First-principles data

With r2SCAN, we obtain for O6 Ru1 Sr1 Te1 (P312, No. 149) (at 20 GPa) a maximum spin magnetic moment on a single atom of 1.253 Bohr magnetons.

Calculations on C7H7Cl2CuN7 (P-1, No. 2) (at 3 GPa) with mTASK yield a maximum spin magnetic moment on a single atom of 0.606 Bohr magnetons.

With r2SCAN, we obtain for KRuF6 (potassium hexafluororuthenate(V)) (R-3, No. 148) a maximum spin magnetic moment on a single atom of 1.842 Bohr magnetons.

Calculations on Mn2 O5 Rb4 (C2/c, No. 15) with r2SCAN yield a maximum spin magnetic moment on a single atom of 3.660 Bohr magnetons.

Calculations on Cu1 Ni1 O2 (C2/m, No. 12) (-0.5% biaxial strain in the (001) plane) with r2SCAN+rVV10 (remark: doubtful) yield a maximum spin magnetic moment on a single atom of 1.546 Bohr magnetons, a strain energy of 0.443 meV/atom and a mean in-plane stress σ_∥ (positive = tensile) of -1.504 GPa.

Calculations on Hf2 S4 Se2 V1 (P3m1, No. 156) with r2SCAN+D3(BJ) yield a maximum spin magnetic moment on a single atom of 1.200 Bohr magnetons.

With HSE06, we obtain for Cr1 O6 Sr2 Ta1 (P4/mbm, No. 127) (remark: not the ground state) a maximum spin magnetic moment on a single atom of 2.782 Bohr magnetons and a median of the optical transition energies of 9.781 eV.

Calculations on Cr2 N4 Ti1 V1 (Pmm2, No. 25) (at 4.5 GPa) with HSE06 (remark: doubtful) yield a maximum spin magnetic moment on a single atom of 2.627 Bohr magnetons.

With HSE06, we obtain for elpasolite Rb2NaNiF6 a maximum spin magnetic moment on a single atom of 1.046 Bohr magnetons.

With r2SCAN+SOC, we obtain for Ba2ScRuO6 (Fm-3m) (remark: not the ground state) a maximum spin magnetic moment on a single atom of 1.983 Bohr magnetons and a largest magnitude of the atomic orbital moment μ_L of 0.019 Bohr magnetons. In the lab, it shows an ordered moment of 2.04 μB (for Ru, 3 K, neutron powder diffraction).

Calculations on Cl6 Mg1 Ni2 (C2/m, No. 12) with HSE06 yield a maximum spin magnetic moment on a single atom of 1.682 Bohr magnetons.

With r2SCAN, we obtain for the (11-20) surface of FeCN2 (iron cyanamide) (P63/mmc, No. 194) (6.1 Å film) (remark: not the ground state) a maximum spin magnetic moment on a single atom of 3.549 Bohr magnetons.

Calculations on Co1 Cs1 F7 Zr1 (Cmcm, No. 63) with PBE+U yield a maximum spin magnetic moment on a single atom of 2.810 Bohr magnetons.

With TASK, we obtain for super-tetragonal bismuth iron oxide (+3% uniaxial strain along [100]) a maximum spin magnetic moment on a single atom of 4.054 Bohr magnetons. As measured, unstrained BiFeO3 (R3c) has an ordered moment of 3.8 μB (for Fe, approximate).

Calculations on perovskite scandium chromite with HISS (remark: not the ground state) yield a maximum spin magnetic moment on a single atom of 2.581 Bohr magnetons. When it is measured, the ordered moment is 2.7 μB (for Cr, at 1.5 K, by neutron diffraction, on a powder).

With LAK, we obtain for Fe1 La3 O6 (Cmc21, No. 36) (spins alternating (001) planes) a maximum spin magnetic moment on a single atom of 3.952 Bohr magnetons.

Calculations on VPtSe2Te2 (Cm) (spins 120° spiral) with LDA yield a maximum spin magnetic moment on a single atom of 0.444 Bohr magnetons.

With rMS-RPBEl, we obtain for V_Ga⁰ (next to 4 N) in As1 Ga2 In1 N2 (P3m1, No. 156) (48-atom cell) a maximum spin magnetic moment on a single atom of 0.173 Bohr magnetons.

With rVV10, we obtain for VOCl (vanadium oxymonochloride) (C2/m, No. 12) (remark: doubtful) a maximum spin magnetic moment on a single atom of 1.609 Bohr magnetons. Experiment gives VOCl (orthorhombic, Pmmn) an ordered moment of 1.48 μB (for V, 4 K).

With HSE06, we obtain for the (001) surface of VOF (vanadium(III) oxyfluoride) (P41212, No. 92) (7.6 Å film) a maximum spin magnetic moment on a single atom of 1.663 Bohr magnetons.

With PBEsol, we obtain for Mn1 Se4 Yb2 (I41/amd, No. 141) a maximum spin magnetic moment on a single atom of 3.732 Bohr magnetons.

With PBEsol, we obtain for Al_Ce⁰ in tetragonal CePdAl3 (25-atom cell) a maximum spin magnetic moment on a single atom of 0.273 Bohr magnetons.

Calculations on the (110) surface of HoVO4 (I41/amd) (5.0 Å film) with HSE06 yield a maximum spin magnetic moment on a single atom of 3.937 Bohr magnetons.

With HSE06, we obtain for Ba1 Cr1 S2 (P4/nmm, No. 129) a maximum spin magnetic moment on a single atom of 3.410 Bohr magnetons.